a-(B2O3)0.71(BaO)0.2(Al2O3)0.09
functional: r2SCAN+rVV10
remark: a learned potential made the glass
longitudinal acoustic velocity: 4.21 km/s
vT: 2.37 km/s

a-Si0.57B0.43O1.785
functional: r2SCAN+rVV10
remark: a learned potential made the glass; the cells have voids
longitudinal acoustic velocity: 5.00 km/s
vT: 2.95 km/s

monoclinic Cu2GeS3
functional: LAK
longitudinal elastic wave velocity: 5.42 km/s
transverse speed of sound: 2.99 km/s
Debye temperature: 366 K
measured: longitudinal speed of sound = 5.66 km/s (298 K, ultrasonic), Debye temperature = 254 K (300 K)

a-Si0.67B0.33OxNy (N/(N+O) = 0.18)
functional: r2SCAN+rVV10
remark: a learned potential made the glass
longitudinal acoustic velocity: 6.06 km/s
vT: 3.49 km/s

B4 OZn
functional: optB86b-vdW
longitudinal elastic wave velocity: 5.83 km/s
transverse speed of sound: 2.66 km/s
Debye temperature: 388 K
measured: longitudinal speed of sound = 6.33 km/s, transverse speed of sound = 2.95 km/s (zincite), Debye temperature = 416 K (wurtzite, extrapolated to 0 K)

cyclohexasulfur (S)
functional: DFT-PBEsol
longitudinal elastic wave velocity: 2.71 km/s
transverse speed of sound: 1.67 km/s
Debye temperature: 178 K
measured: S (orthorhombic, Fddd): Debye temperature = 165 K (0 to 10 K, calorimetric)

A15 AuNb3
functional: vdW-DF3-opt2
longitudinal elastic wave velocity: 4.98 km/s
transverse speed of sound: 2.38 km/s
Debye temperature: 297 K
measured: Debye temperature = 253 K (by calorimetry)

YNiC2 (space group Amm2)
functional: optB86b-vdW
longitudinal elastic wave velocity: 7.12 km/s
transverse speed of sound: 4.14 km/s
Debye temperature: 592 K
measured: YNiC2 (Cm): Debye temperature = 620 K (polycrystal, calorimetric, relaxation calorimetry)

a-Al0.5Ca0.34B0.16OxNy (N/(N+O) = 0.38)
functional: r2SCAN+rVV10
remark: a learned potential made the glass
longitudinal acoustic velocity: 6.91 km/s
vT: 3.71 km/s

hexagonal B2Re
functional: rev-vdW-DF2
longitudinal elastic wave velocity: 7.49 km/s
transverse speed of sound: 4.66 km/s
Debye temperature: 727 K
measured: Debye temperature = 738 K (polycrystal, 300 K, from elastic constants, resonant ultrasound spectroscopy)

Pb (space group Fm-3m)
functional: OFR2
longitudinal elastic wave velocity: 2.39 km/s
transverse speed of sound: 1.01 km/s
Debye temperature: 108 K
measured: longitudinal speed of sound = 2219 m/s (fcc, polycrystal), transverse speed of sound = 0.69 km/s (298 K), Debye temperature = 105 K (low-temperature value)